First-principles data

[r2SCAN+U] NaCo2O4 (P-1, no. 2): ΔEf = -1.33 eV atom⁻¹
[r²SCAN] BiMnS2Cl (Pnma, no. 62): mass density = 5.03 g/cm³, energy above the convex hull of competing phases = 31 meV per atom, cohesive energy = 3.45 eV atom⁻¹
[PET-OMat-S (machine-learned potential)] LiScO2 (lithium scandate) (I4_1/amd, no. 141): V/N = 10.4 Å^3/atom
[GGA-PBE] Pt3Ge3BC (Amm2, no. 38) (remark: doubtful): D(E) averaged from about 0.2 eV below to about 0.2 eV above EF = 0.365 states/eV per atom
[r2SCAN+rVV10] VMoBr6 (P-6, no. 174): mass density = 4.96 g/cm³, cohesive energy = 3.39 eV atom⁻¹
[GGA-PBE] alpha-quartz beryllium fluoride (P3_121, no. 152): ΔEf = -3.25 eV atom⁻¹; vs experiment: formation enthalpy = -1026.8 kJ/mol, or -3.5474 eV/atom (quartz type, 298 K)
[HSE06+D3] alpha-chromium oxyhydroxide (R3m, no. 160): maximum atomic magnetic moment μ_max = 2.43 μ_B, saturation magnetisation μ_0M_s = 0.00 T, min(E_non-FM) − EFM = -11 meV per magnetic atom
[r²SCAN] rutile HfO2 (P42/mnm), (001) surface, 9.7 Å film: surface ionisation energy = 6.27 eV
[GGA-PBEsol] body-centered cubic lithium, -1.5% biaxial strain parallel to (111): resistivity–mean free path product in the basal plane = 9.240 10⁻¹⁶ Ω m², ρ0λ along c = 9.352 10⁻¹⁶ Ω m², strain energy per atom = 0.708 meV per atom, mean in-plane stress (negative in compression) = -0.443 GPa
[GGA-PBE] Na2PtO3 (C2/m, no. 12): ΔEf = -1.15 eV atom⁻¹
[MACE-MPA-0 (machine-learned potential)] HfSiC2 (R3m, no. 160): softest optical mode frequency at q = 0 (negative if unstable) = 65.95 cm-1
[PBEsol, Reuss's bound at 300 K] CaPdH2 (P4/mmm, no. 123): Reuss-averaged bulk modulus at 300 K (PBEsol) = 68 GPa
[r2SCAN+rVV10] Ge3TeI2Br2 (C2): energy above the convex hull of competing phases = 32 meV per atom
[r²SCAN] Ni4GaGe3 (P21/m), interstitial C: binding energy for single-C insertion = -2.80 eV, partial atomic volume of a single added C atom = 8.9 Å³, change in total magnetic moment of the cell on adding one C atom = 0.00 μ_B
[HSE] Ca(OH)F (Pnma, no. 62): calculated VBM–CBM gap = 6.68 eV
[DFT-LDA] SrMg2N2 (P-3m1, no. 164), -0.8% biaxial strain parallel to (0001): V/N = 13.7 Å^3/atom
[r2SCAN+rVV10] Ti2In5 (P4/mbm): mass density = 7.47 g/cm³, energy above the convex hull of competing phases = -96 meV per atom, cohesive energy = 3.56 eV atom⁻¹, Fermi-level density of states = 0.38 per eV per atom
[GGA-PBEsol] ordered CsI0.5Br0.5 (Fm-3m, no. 225), -1.6% biaxial strain parallel to (001): static k value = 8.1
[r²SCAN] ordered SrAuGe0.5Si0.5 (P-6m2, no. 187): ΔEf = -0.72 eV atom⁻¹
[r²SCAN] BaSrHg (I4mm, no. 107): ΔEf = -0.42 eV atom⁻¹
[r²SCAN] LiAgNi2F6 (Immm, no. 71): total magnetic moment per atom = 0.00 μB/atom
[r2SCAN with spin-orbit coupling, self-consistent] Ruddlesden-Popper Sr3Fe2O6 (I4/mmm, no. 139): self-consistent r2SCAN magnetocrystalline anisotropy constant K = -0.38 MJ/m³, magnetocrystalline anisotropy energy per magnetic site in r2SCAN with self-consistent spin-orbit coupling = -0.182 meV
[GGA-PBEsol] beta-cristobalite silica (I-42d, no. 122): calculated direct band gap = 5.780 eV; vs experiment: SiO2 (P42/mnm): optical gap = 8.75 eV (single crystal, 290 K, optical absorption threshold)
[GGA-PBEsol] Sr2Pt (R-3m, no. 166): total magnetic moment per atom = 0.00 μB/atom